Within HSEsol, tetragonal Tl24PbHg7Br40 in I-4m2 is found to have a calculated bandgap energy of 2.64 eV.
monoclinic C3H8NaO6P in P2_1/c was studied in r2SCAN+rVV10, where its calculated bandgap energy equals 4.81 eV.
Within rSCAN, rhombohedral VB2 in R-3m (+1.6% [0001] uniaxial strain) is found to have a calculated bandgap energy of 0.00 eV. Experiment gives unstrained VB2 (P6/mmm) a band gap of 0 eV (a metal, no gap).
Within HSE12, rhombohedral InAl2BAs4 in R3m is found to have a calculated bandgap energy of 0.36 eV.
Within TASK, orthorhombic C5H7I2N5 in Pnma is found to have a calculated bandgap energy of 2.46 eV.
Within HSE06, hexagonal MnSe in P6_3/mmc is found to have a calculated bandgap energy of 2.17 eV. In experiments on MnSe (NaCl type, Fm-3m), the band gap is 2.5 eV.
Within HSE06, rhombohedral ScNi8Au3 in R3m is found to have a calculated bandgap energy of 0.00 eV.
orthorhombic AgInSTe in I2_12_12_1 was studied in GW (G0W0 from HSE06), where its calculated bandgap energy equals 1.33 eV.
Within HSE06, B2PAs in P-4m2 (at 8 GPa) is found to have a calculated bandgap energy of 1.75 eV.
Within DD-PBE0, tetragonal BaSr2AlO4F in I4/mcm (-2.4% biaxial strain parallel to (110)) is found to have a calculated bandgap energy of 7.30 eV.
Within PBEsol+DMFT, Ti3Ge in Pm-3m is found to have a calculated bandgap energy of 0.00 eV.
NbFe4Pd in F-43m was studied in HSE06, where its calculated bandgap energy equals 0.00 eV.
triclinic C6H11NSe5 in P1 (8 GPa) was studied in TPSSh, where its calculated bandgap energy equals 1.61 eV.
Within HSE06, hexagonal NdAuSn in P6_3mc (remark: 4f levels left out) is found to have a calculated bandgap energy of 0.00 eV.
Within r2SCAN, monoclinic HfNF in P2_1/m is found to have a calculated bandgap energy of 2.63 eV.
Within HSE06+D3, trigonal Cd2Al2Se5 in P-3m1 (in the unit cell of Mg2Al2Se5) is found to have a calculated bandgap energy of 1.41 eV.
SrMo2SiGeC in P4mm was studied in vdW-DF-cx, where its calculated bandgap energy equals 0.00 eV.
Within HSE06, Rb2CaPbCl6 in P21/c is found to have a calculated bandgap energy of 5.41 eV.
Within HSE06, monoclinic PbZn3TeSeS2 in Pm is found to have a calculated bandgap energy of 1.81 eV.
tetragonal Zr8Co2FeNi in P422 was studied in HSE03, where its calculated bandgap energy equals 0.00 eV.
Within HSE06, orthorhombic BaNiO2 in Cmcm is found to have a calculated bandgap energy of 2.68 eV.
Within HSE06, orthorhombic Sr2GaAlTe5 in Cmc2_1 is found to have a calculated bandgap energy of 1.25 eV.
monoclinic ordered Rb0.5Cs0.25K0.25AgS in C2/m was studied in HSE06, where its calculated bandgap energy equals 1.33 eV.
Within optB86b-vdW+U, Ge6SiO8 in F-43m (on the lattice of Sn6SiO8) is found to have a calculated bandgap energy of 2.71 eV.
Within PBEsol+U+SOC, tetragonal YPdGa6 in P4/mmm is found to have a calculated bandgap energy of 0.00 eV.
Within G0W0 with spin-orbit coupling, K2MoTeF12 in P1 is found to have a calculated bandgap energy of 5.34 eV.
Within HSE06, cubic ordered Ba0.5Ca0.5Sn2 in F-43m is found to have a calculated bandgap energy of 0.00 eV.
Within HSE06, Cr4O(PO4)2 in P21/c is found to have a calculated bandgap energy of 3.49 eV.
Ba2GaTaO6 in Fm-3m was studied in HSE06, where its calculated bandgap energy equals 5.52 eV.
MgCdSe2 in P-4m2 was studied in HSEsol, where its calculated bandgap energy equals 2.33 eV.
Within DD-RSH-CAM, orthorhombic ZnSnN2 in Pna2_1 is found to have a calculated bandgap energy of 1.63 eV.
orthorhombic MgGeAsP in I2_12_12_1 was studied in DD-RSH-CAM, where its calculated bandgap energy equals 1.99 eV.